Simulation summary

1. In2PdNiPt2Y2 (No. 156), 1 + 1 superlattice: DFT-PBEsol atomic volume 19.1 A^3/atom
2. Cr4CuGeS8 (No. 216): DFT-r2SCAN atomic volume 17.8 A^3/atom
3. HfAu6Zn (C2/m): DFT-r2SCAN atomic volume 17.4 A^3/atom
4. SnPb4S3Se2 (No. 139), at 1 GPa: DFT (LDA) atomic volume 24.9 A^3/atom
5. Ti2Rh (I4/mmm): PET-OMAD-S (machine-learned potential) atomic volume 14.8 A^3/atom
6. HfSrP2O8 (No. 164): r2SCAN+D3(BJ) atomic volume 13.8 A^3/atom
7. NbHfSe2Te2 (No. 156): rVV10 atomic volume 26.8 A^3/atom
8. Pd3MgB (No. 8): DFT-r2SCAN atomic volume 14.0 A^3/atom
9. AlV3N2 (No. 194): SevenNet-l3i5 (machine-learned potential) atomic volume 11.0 A^3/atom
10. AgAt (F-43m): DFT-HSE06 atomic volume 39.3 A^3/atom
11. LaBaLiBr6 (No. 163): r2SCAN+rVV10 atomic volume 35.2 A^3/atom
12. HoAsO4 (I41/amd): DFT-r2SCAN atomic volume 12.9 A^3/atom
13. AsB3O6 (No. 5): PET-OMAD-S (machine-learned potential) atomic volume 11.0 A^3/atom
14. Ir3Mg (No. 44), at 6 GPa: HISS+SOC atomic volume 13.8 A^3/atom
15. GaSi5 (No. 164): DFT-r2SCAN atomic volume 20.1 A^3/atom
16. Cu5Te4 (No. 99): DFT-r2SCAN atomic volume 21.5 A^3/atom
17. Mg2O (No. 129): DFT-r2SCAN atomic volume 13.5 A^3/atom
18. Ti2MnO6 (No. 136): r2SCAN+U atomic volume 10.1 A^3/atom
19. RhV3 (No. 63): DFT-r2SCAN atomic volume 13.2 A^3/atom [experimental value: RhV3 (Pm-3n): volume = 13.54 Å³/atom (diffraction)]
20. Ir3RuY2Ge4 (No. 115): DFT-r2SCAN atomic volume 17.7 A^3/atom
21. CuMgRbTe2 (No. 119), +1% uniaxial strain along [110]: DFT-HSE06 atomic volume 30.6 A^3/atom
22. Cu2C3N6H6Br2 (No. 11): r2SCAN+rVV10 atomic volume 11.7 A^3/atom
23. Ti20Si12C (No. 10): DFT-r2SCAN atomic volume 14.9 A^3/atom
24. InGa3P3Bi (No. 160): DFT-r2SCAN atomic volume 24.2 A^3/atom